compound	volume of the unit cell (experimental)
TmVO4 (I41/amd, 24 atoms per cell, diffraction)	303.8 Å³, or 12.66 Å³ per atom
LuNiAl (P-62m, 9 atoms per cell, polycrystal, powder X-ray diffraction)	156.8 Å³, or 17.43 Å³ per atom